Q: What does r2SCAN+rVV10 give for AgAl5Se8 (P-42m, tetragonal)?
A: The rms displacement along one axis at 298 K (Ag) is 0.161 Å, the rms displacement along one axis at 298 K (Al) is 0.104 Å and the rms displacement along one axis at 298 K (Se) is 0.107 Å.

Task: estimate the HSE06+D3(BJ) result for TiSnTaSe6 (P3m1, trigonal).
Answer: lowest optical phonon at the zone centre (negative if imaginary) 25.85 cm⁻¹

Task: estimate the r2SCAN meta-GGA result for Y2AgIn3 (P3m1) (remark: metallic, and in good metals electrons carry most of the heat).
Answer: bulk over shear modulus 1.59, longitudinal sound speed 4.20 km/s, transverse sound speed 2.45 km/s, mean sound speed 2.72 km/s, Debye temperature 278 K and minimum lattice thermal conductivity 0.60 W/(m K)

Task: estimate the DFT (PBEsol) result for Mg2ThS4 (Cmmm, orthorhombic).
Answer: bulk modulus 48 GPa

Q: What does DFT (PBEsol) give for the ZrTi2C3 (110) surface (I4/mmm, tetragonal) (6.7 Å thick film)?
A: The work function is 4.19 eV.

Task: estimate the r2SCAN+U result for Ba2GaWO6 (R-3m, rhombohedral).
Answer: Curie temperature 4.7 K, mean field temperature 7.8 K, Curie Weiss temperature 7.5 K, magnon bandwidth 10 meV, spin wave stiffness 9.1 meV Å² and exchange stiffness 0.03 pJ/m

Task: estimate the r2SCAN meta-GGA result for Sr2CeNpN4 (P2/m).
Answer: magnetisation 0.26 T

Task: estimate the r2SCAN meta-GGA result for AlTi2V2S8 (Imm2).
Answer: bulk over shear modulus 1.75, longitudinal sound speed 6.19 km/s, transverse sound speed 3.52 km/s, mean sound speed 3.92 km/s, Debye temperature 439 K and minimum lattice thermal conductivity 1.0 W/(m K)

Q: What does DFT (PBEsol) give for Ni3InSn2 (P6/mmm)?
A: The lowest optical phonon at the zone centre (negative if imaginary) is 83.10 cm⁻¹.

Q: What does LAK give for Ga3Al2P4Sb (R3m, rhombohedral)?
A: The volume is 22.6 Å³/atom.

Q: What does r2SCAN with HSE06 band edges give for the point defect Co_Hf in K2HfH6 (P-62m, hexagonal) (remark: further charges may be stable)?
A: The transition level above valence band (+3/+2) is 0.55 eV, the transition level below conduction band (+3/+2) is 4.34 eV, the transition level above valence band (+2/+1) is 0.88 eV, the transition level below conduction band (+2/+1) is 4.01 eV, the transition level above valence band (+1/0) is 2.85 eV and the transition level below conduction band (+1/0) is 2.03 eV.

Task: estimate the HSE06 hybrid DFT result for ScAgAlSn (Pmmm).
Answer: density of states within about 0.2 eV of the Fermi level 0.264 states/eV per atom, mean Fermi velocity 9.049 10⁵ m/s, shear modulus (Hill average) 45.32 GPa, Young's modulus (Hill average) 115.0 GPa, Poisson's ratio (Hill average) 0.269 and longitudinal speed of sound in a polycrystal 4.752 km/s

Task: estimate the DFT-LDA result for Ag4Si (Cmmm).
Answer: density of states within about 0.2 eV of the Fermi level 0.323 states/eV per atom

Task: estimate the r2SCAN meta-GGA result for YZrNi10 (Pmmm, orthorhombic).
Answer: states at the Fermi level 0.71 per eV per atom

Task: estimate the r2SCAN meta-GGA result for Ni3AlSi (C2/m, monoclinic).
Answer: shear modulus 80.9 GPa, Young's modulus 214 GPa, Poisson ratio 0.32, density 6.94 g/cm³, hydrostatic bulk modulus 201 GPa and universal anisotropy index 1.1

Q: What does DFT (PBEsol) give for zinc aluminate spinel (Fd-3m, cubic) (uniaxial strain ε = +0.5% along [110])?
A: The energy relative to the unstrained cell is 0.166 meV/atom and the uniaxial stress, positive in tension is 1.367 GPa.

Task: estimate the r2SCAN meta-GGA result for La2Au7Al3 (P2/m, monoclinic).
Answer: absorption of a small sphere in water (400 to 700 nm) 25 μm²/μm³ and absorption of a small sphere in water (700 to 1350 nm) 5.2 μm²/μm³

Q: What does r2SCAN meta-GGA give for Pa2IrAl3 (P6_3/mmc, hexagonal)?
A: The bulk modulus is 133 GPa.

Q: What does HSE06 hybrid DFT give for BaSrCa2N8 (P2, monoclinic)?
A: The formation energy is -0.32 eV/atom.

Task: estimate the r2SCAN with HSE06 band edges result for the point defect Eu_La in LaBiCu2O2Se2 (P4mm, tetragonal).
Answer: unpaired electrons (charge 0) 6 and unpaired electrons (charge -1) 7

In experiments on LiBO2 (P21/c), a = 5.853, b = 4.346 Å (monoclinic, infinite BO2 chains, single crystal, P2_1/c setting, single-crystal XRD, on the paper's own axes).
Q: What does r2SCAN+rVV10 give for LiBO2 (lithium metaborate) (P2_1/c, monoclinic)?
A: The lattice constant a is 5.869 Å, the lattice constant b is 4.349 Å, the lattice constant c is 6.278 Å and the cell angle β is 116.79 degrees.

Task: estimate the r2SCAN meta-GGA result for La4Co3FeO12 (P-1, triclinic).
Answer: density 7.21 g/cm³, energy above competing phases -1 meV/atom and cohesive energy 6.06 eV/atom

Task: estimate the r2SCAN+rVV10 result for CaGa4Se7 (Pmn2_1, orthorhombic).
Answer: distance to the next valence band 0.00 eV

Q: What does HSE06 + SOC give for BiIn2S4 (Imma, orthorhombic)?
A: The undoped Seebeck coefficient (300 K) is -5 μV/K, the undoped Seebeck coefficient (600 K) is -8 μV/K and the undoped Seebeck coefficient (900 K) is -11 μV/K.